Computed values

Compound  Symmetry  measured  Theory  Remark  Result
C28H28CoN2O12  P-1, no. 2  -  r2SCAN+rVV10  -  elastic constant (C44) 30.6 GPa; elastic constant (C55) 9.4 GPa; elastic constant (C66) 12.9 GPa; elastic constant (C14) -3.4 GPa; elastic constant (C15) -0.3 GPa; elastic constant (C16) -3.7 GPa
Ga2B2N2SbAs  Cm, no. 8  -  r²SCAN  -  density 5.766 g/cm³; mean distance to the nearest neighbour 1.830 Å; lattice constant a 12.73 Å; lattice constant b 3.355 Å; lattice constant c 5.847 Å; β of the conventional cell 117.2 °
C22H18CuN10O14S4  P-1, no. 2  -  r2SCAN+rVV10 shifted to the HSE06 gap  -  refractive index at 589 nm (at 46° from a) 1.67; refractive index at 589 nm (at 42° from b) 2.09; refractive index at 589 nm (at 41° from c) 2.13
MgZrIn2  P4/mmm, no. 123  -  r²SCAN  -  mean interband ε2 from 800 to 2500 nm 17
Ca (100) [Fm-3m] on MgO (100) [Fm-3m]  -  -  r2SCAN+rVV10  this method failed a lab check: work of separation  work of separation 0.335 J/m²
CaPd3V4O12  R-3, no. 148  CaPd3V4O12 (Im-3): volume 10.14 Å³/atom (300 K, diffraction)  r2SCAN+U  -  volume 10.2 Å³ per atom
InNpI4  C2/c, no. 15  -  r2SCAN+rVV10  -  mean Bader charge (In) 0.65 e; mean Bader charge (Np) 1.80 e; mean Bader charge (I) -0.61 e
BaMg2Ag3  Cmcm, no. 63  -  r²SCAN  -  states at the Fermi level 0.49 per eV per atom